Computed values

According to GFN1-xTB (tight binding), cubic BN has a mean atomic volume of 5.9 Å3/atom. In the lab, it shows a volume of 5.91 Å³/atom (diffraction).

At the r2SCAN+rVV10 level, InSeS [P21/c] shows a main component V_zz of the EFG tensor at S of -8.02 ×10²¹ V/m², a η_Q(S) of 0.38, a S quadrupolar coupling constant C_Q (absolute value) of 13.5 MHz and a highest nuclear quadrupole resonance frequency of sulfur of 6.88 MHz.

At the r2SCAN+rVV10 level, NpB2O6 [C2] shows a C46 of 31.2 GPa.

At the HSE level, Ca3GeO4Cl2 [Pnma] shows a computed minimum direct band gap of 5.92 eV and a computed electronic band gap E_g with SOC included of 5.92 eV.

At the r2SCAN+D3(BJ) level, N3SO2F [Cc] (at 1.5 GPa) shows a computed direct band gap of 4.916 eV.

At the MS-PBEl level, the gadolinium titanium oxide GdTiO3 [P63/mmc] shows a mean density of states in a window of roughly ±0.2 eV centred on E_F of 0.505 states/eV per atom, a spin polarization near the Fermi level of -46.26 % and a max. atomic spin moment m_s of 6.787 μ_B.

According to r²SCAN, intermetallic HfPt2Ag [P4/mmm] has an optical dielectric constant (real part, 633 nm) of 16 and an imaginary permittivity ε″ at 633 nm of 17.

According to GGA-PBEsol, the niobium molybdenum nitride NbMoN [P31m] has a mean density of states in a window of roughly ±0.2 eV centred on E_F of 0.646 states/eV per atom, a modulus of rigidity (Hill average) of 131.0 GPa, an E_Hill of 342.3 GPa, a single-crystal elastic constant C11 of 457.3 GPa, a single-crystal elastic constant C12 of 182.7 GPa and a single-crystal elastic constant C13 of 239.6 GPa.